Within PBEsol ΔSCF, scaled to measurement, KBaPS$_{4}$ (Pnma, no. 62) is found to have an est. first 4f-to-5d transition energy of Ce(III) in absorption of 3.58 eV. Rb2GdScO4 (P2/m) was studied in r2SCAN+U ΔSCF, scaled to measurement, where its est. first 4f-to-5d transition energy of Ce(III) in absorption equals 1.97 eV. Within PBEsol ΔSCF, scaled to measurement, Ca$_{2}$AlO$_{3}$Br (P4/nmm, no. 129) is found to have an est. first 4f-to-5d transition energy of Ce(III) in absorption of 3.36 eV. double perovskite Sr$_{2}$YSbO$_{6}$ was studied in r2SCAN+U ΔSCF, scaled to measurement, where its est. first 4f-to-5d transition energy of Ce(III) in absorption equals 2.90 eV. NaGdI$_{4}$ (P2/m, no. 10) was studied in PBEsol ΔSCF, scaled to measurement, where its est. first 4f-to-5d transition energy of Ce(III) in absorption equals 3.05 eV. Rb2Ba3I8 (C2/m) was studied in PBEsol ΔSCF, scaled to measurement, where its est. first 4f-to-5d transition energy of Ce(III) in absorption equals 3.35 eV. Ba$_{3}$Ga$_{2}$N$_{4}$ (Pnna, no. 52) was studied in r2SCAN+U ΔSCF, scaled to measurement, where its est. first 4f-to-5d transition energy of Ce(III) in absorption equals 2.31 eV. Within PBEsol ΔSCF, scaled to measurement, Sr$_{2}$CaAl$_{2}$N$_{4}$ (C2/c, no. 15) is found to have an est. first 4f-to-5d transition energy of Ce(III) in absorption of 1.96 eV.